Calculated properties

We ran PET-OMAD-S (machine-learned potential) on rock-salt TiC (+1% axial strain in the [110] direction) and found that its volume is 10 Å³/atom. Experiment gives unstrained TiC (Fm-3m) a volume of 10.13 Å³/atom (diffraction). When Cs₃Ag₂I (No. 123) is calculated with r2SCAN, the volume is 46 Å³/atom. We ran r2SCAN on TaNbC (C2/m) and found that its quadrupole coupling size (Nb) is 24.0 MHz, its highest NQR line (Nb) is 3.99 MHz and its field gradient Vzz (C) is 0.00 ×10²¹ V/m². We ran r2SCAN on MoFeNi₁₄ (No. 123) and found that its nearest neighbours (Ni–Ni) is 2.46 Å, its nearest neighbours (Fe–Ni) is 2.49 Å and its nearest neighbours (Mo–Ni) is 2.49 Å. We ran r2SCAN on Mo₅Pt₄ (No. 139) and found that its states at the Fermi level is 0.75 per eV per atom. When Ba4SrBi3O12 (C2/m) is calculated with r2SCAN, the field gradient Vzz (Sr) is -4.27 ×10²¹ V/m², the field gradient's asymmetry (Sr) is 0.84, the quadrupole coupling size (Sr) is 31.5 MHz and the highest NQR line (Sr) is 4.93 MHz. We ran r2SCAN on LiAsO₃ (No. 15) (calculated at 300 K) and found that its median speed (heat carriers) is 2.9 km/s. When beta-TiBr₃ (No. 193) (calculated at 300 K) is calculated with r2SCAN+U+rVV10, the cubic forces at classical thermal displacements percent of harmonic is 19, the four phonon percent of heat carrying phonons scattering is 24 and the tunnelling percent of conductivity is 2. When HgTeO₃ (No. 2) is calculated with r2SCAN, the formation energy is -0.8 eV/atom. In the lab, HgTeO3 (phase not stated) shows a formation enthalpy of -441.62 kJ/mol. When ordered W₁.₅Mo₃.₅Ta (No. 71) is calculated with PBEsol, the bulk modulus is 281 GPa. When ordered Ra₂CuO₂I₀.₅Br₀.₅ (No. 10) is calculated with r2SCAN+rVV10, the energy above hull is 6 meV/atom, the cohesive energy is 4.54 eV/atom, the density is 6.27 g/cm³ and the formation energy with spin-orbit coupling is -2.097 eV/atom. When HfMnGa (No. 194) is calculated with r2SCAN, the interband ε2 (0.5 eV) is 28, the interband ε2 (0.75 eV) is 53, the interband ε2 (1 eV) is 37, the interband ε2 (1.25 eV) is 34, the interband ε2 (1.5 eV) is 30 and the interband ε2 (2 eV) is 21. When a (20-1)-oriented surface of Sr₂Sb₂O₂S₃ (No. 12) (outermost layer S, subsurface Sb) is calculated with r2SCAN, the tensile surface stress averaged over directions is 0.1 N/m. We ran r2SCAN on Ni₂Pd₂Pt (No. 71) and found that its mean Bader basin volume (Ni) is 10.4 Å³, its mean Bader basin volume (Pd) is 14.9 Å³ and its mean Bader basin volume (Pt) is 16.6 Å³. We ran r2SCAN+U on CeHf₂MoO₈ (No. 65) and found that its hole mass (along a) is 5.7 m_e, its hole mass (along b) is 7.3 m_e and its hole mass (along c) is 29 m_e. We ran r2SCAN on HfTaV₂Ge₂ (No. 99) and found that its colour CIELAB (L*) is 78, its colour CIELAB (a*) is 1, its colour CIELAB (b*) is 2 and its colour CIELAB (C*) is 2. When CrRu₃ (No. 221) is calculated with HSEsol, the volume is 13 Å³/atom. We ran r2SCAN+U on Ra2NiWO6 (Fm-3m) and found that its electron effective mass is 2.00 m_e. When BaPt2Cd4 (P42/mnm) is calculated with r2SCAN, the field gradient Vzz (Ba) is -6.44 ×10²¹ V/m², the field gradient's asymmetry (Ba) is 0.70, the quadrupole coupling size (Ba) is 36.7 MHz, the highest NQR line (Ba) is 19.8 MHz, the field gradient Vzz (Cd) is 12.4 ×10²¹ V/m² and the field gradient's asymmetry (Cd) is 0.46. We ran r2SCAN on KAlF₄ (No. 123) and found that its hole mass (in the ab plane) is 9.6 m_e and its hole mass (along c) is 3.4 m_e. When In₇Te (No. 225) (uniaxially strained by +1.6% along [111], zero transverse strain) is calculated with PBEsol (remark: doubtful: the k-mesh, or the interpolation on it, may be too coarse), the density of states within about 0.2 eV of the Fermi level is 0.384 states/eV per atom. When ZnBe3Se4 (I-42m) is calculated with G0W0 from r2SCAN, before the exciton, the theoretical band gap by G0W0, before the exciton is 4.17 eV. When Mg2Al3CrS8 (R-3m) (at 300 K) is calculated with r2SCAN, the lattice thermal conductivity within one 100 nm grain (a) is 6.4 W/(m K), the lattice thermal conductivity within one 100 nm grain (b) is 6.4 W/(m K) and the lattice thermal conductivity within one 100 nm grain (c) is 7.2 W/(m K). We ran r2SCAN on YMgPtAu (No. 216) and found that its shear modulus is 16.2 GPa, its Young's modulus is 46.2 GPa, its Poisson ratio is 0.43, its density is 10.7 g/cm³, its hydrostatic bulk modulus is 104 GPa and its universal anisotropy index is 0.78. We ran r2SCAN on a (001)-oriented surface of Tm₃Ir (No. 62) (outermost layer 2 Tm, subsurface Tm) and found that its outer atoms move out from slab middle (Tm) is -0.05 Å. We ran r2SCAN on La₂YO₄ (No. 227) and found that its density is 5.67 g/cm³, its energy above competing phases is 215 meV/atom, its cohesive energy is 6.69 eV/atom and its states at Fermi level is 0.25 per eV per atom. We ran r2SCAN+U on LiPbPuBr₆ (No. 163) and found that its sizes of spin moments (with spin-orbit coupling, Pu) is 4.65 μB and its net spin moment (with spin-orbit coupling) is 4.86 μB per formula unit. When CsBa₂SnS₄Cl (No. 14) is calculated with optB88-vdW, the theoretical band gap is 2.5 eV. As measured, CsBa2SnS4Cl (α, monoclinic) has a band gap of 2.6 eV. We ran r2SCAN+U+rVV10 shifted to the HSE06 gap on Na4MnCl6F (I-4m2) and found that its theoretical onset above band gap is 0.09 eV, its onset of direct absorption at 10 per μm is 2.75 eV, its direct absorption at 589 nm is 0.00 per μm and its efficiency of an ideal solar cell 0.5 μm thick by direct absorption is 17.7 %. When β-V₂O₅ is calculated with r2SCAN+U+rVV10, the magnetic moment is 0.0 μB/atom. When a (11-20)-oriented surface of Mg₄Ag₃Ge (No. 166) (4.7 Å slab) is calculated with r2SCAN, the density of states within about 0.2 eV of the Fermi level is 0.380 states/eV per atom. When CsCeBeSe₄ (No. 11) is calculated with r2SCAN+rVV10, the volume is 28 Å³/atom.